Simulation summary

Crystal  Space group  Case  Functional  Remark  Result  observed
Co1 Hf2 In1  C2/m  -  r²SCAN  -  colour CIELAB (L*) 76; colour CIELAB (a*) 2; colour CIELAB (b*) 3; colour CIELAB (C*) 3  -
Cu4 Ge2 Si2 Y3  Immm  -  r²SCAN  -  plasma frequency 3.15 eV; rms Fermi velocity 5.99 ×10⁵ m/s; resistivity times mean free path 31.3 ×10⁻¹⁶ Ω m²; lowest plasma frequency 2.39 eV; highest plasma frequency 3.88 eV; resistivity times mean free path along best axis 22.7 ×10⁻¹⁶ Ω m²  -
hcp Mn  P6_3/mmc  spin-paired calculation  r²SCAN  -  volume 10.4 Å³/atom  Mn (I-43m): volume 12.21 Å³/atom (298 K, diffraction)
Ti6Zn2CN  Fm-3m  -  r²SCAN  -  log moment slope with log volume 1.02; hydrostatic bulk modulus 166 GPa  -
Pd2 Ti1 Zn1  Pmmn  -  r²SCAN  -  shear modulus 53.8 GPa; Young's modulus 146 GPa; Poisson ratio 0.36; density 9.28 g/cm³; hydrostatic bulk modulus 171 GPa; universal anisotropy index 0.73  -
rutile SnO2  P4_2/mnm  (F_{O} + V_{Sn}) complex  HSE06  F_O–v_Sn can rearrange into a lower defect  transition level above valence band (-2/-3) 2.17 eV; transition level below conduction band (-2/-3) 0.67 eV  -
Al2 Cu3 Ga1 Se6  C2  point defect Mg_{Cu}, 4c site at fractional coordinates (0.17, 0.75, 0.83), growth optimized for forming this defect  r2SCAN with HSE06 band edges  -  formation energy with Fermi level at valence band top (charge +1) -0.32 eV; formation energy with Fermi level at valence band top (charge 0) 1.58 eV; formation energy with Fermi level at valence band top (charge -1) 3.67 eV  -
a-ZrO (atomic ratio Zr:O = 33.3:66.7)  -  point defect Cl_{i}, avg. over sites  HSE06  this method failed its lab check; a learned potential made the glass  effective correlation energy U (charge 0) -0.82 eV  -
PbBiO2F  P21/m  -1.5% uniaxial strain along [001]  GGA-PBEsol  -  lowest optical phonon at the zone centre (negative if imaginary) 58.00 cm⁻¹; mean electronic relative permittivity 5.097; long-wavelength refractive index (mean over directions) 2.258  -
LaPtAgAl2  P4/nmm  -  PBEsol + SOC  -  resistivity at 300 K 40.0 μΩ cm  -
NaAu(CN3S2)2·3H2O  P-1  -  r2SCAN+rVV10  -  mean Bader charge (S) 0.39 e  -
VSi2/Si(111) stack, with interfacial B  -  -  r²SCAN  -  interface energy 1.88 J/m²  -